Simulation summary

Formula & Space group & experimental value & Theory & Result \\
\hline
InSnS$_2$Br & P2$_1$/m & - & r2SCAN+rVV10 & computed direct band gap 1.55 eV; computed fundamental gap including spin–orbit effects 1.48 eV \\
RbTl$_2$BiBr$_6$ & R3 & - & HSE06 & computed direct band gap 3.94 eV; computed fundamental gap including spin–orbit effects 2.97 eV; computed spin-orbit-corrected direct band-gap energy 3.01 eV \\
strontium zinc oxide (SrZnO$_2$) & P3$_1$21 & SrZnO2 (Pnma): band gap = 3.95 eV (nanostructure, optical absorption edge) & HSE06 & computed direct band gap 3.85 eV; computed fundamental gap including spin–orbit effects 3.84 eV \\
SrTi$_2$O$_5$ & Pmmn & - & HSE06 & computed direct band gap 4.94 eV; mass density 3.92 g/cm^3; E$_{compound}$ − E$_{competing}$ phases -7 meV/atom \\
Gd$_3$RuO$_7$ & Cmc2$_1$ & - & r2SCAN & computed direct band gap 1.17 eV \\
UOAt & P4/nmm & - & HSE06 & computed direct band gap 1.65 eV \\
hexagonal Na3P & P63/mmc & - & r2SCAN & computed direct band gap 0.98 eV \\
SrBiFeTiO6 & R3 & - & r2SCAN+U & computed direct band gap 2.76 eV; computed fundamental gap including spin–orbit effects 2.63 eV \\